Simulation summary

Tl₃WO₃F₃ (space group No. 146) was studied in r2SCAN meta-GGA, where its ΔE_hull equals 0.0 meV atom⁻¹, its E_coh per atom equals 4.62 eV per atom, its calculated density equals 8.11 g cm⁻³ and its heat of formation with spin-orbit effects included equals -2.019 eV per atom. Ta₁₀NbPd (space group No. 65) was studied in r2SCAN meta-GGA, where its magnetic moment equals 0.00 μB per atom. As measured, ZrS2 (P-3m1) has a density of 3.87 g/cm³ (C6 (CdI2 type), 298 K) and a bulk modulus of 32.7 GPa (powder, synchrotron XRD without pressure medium). Within r²SCAN+rVV10, 1T-ZrS₂ is found to have a shear elastic modulus of 25.7 GPa, a Young's modulus E of 62.7 GPa, a lateral contraction ratio ν of 0.22, a calculated density of 3.76 g cm⁻³, a bulk modulus (K) of 29.1 GPa and a universal elastic anisotropy (A_U) of 5.2. La₂Mg₄NiAu (space group No. 38) was studied in r2SCAN meta-GGA, where its width of the photon-energy range with hyperbolic dispersion equals 0.00 eV and its average interband dielectric loss factor ε″ over the 800–2500 nm band equals 35.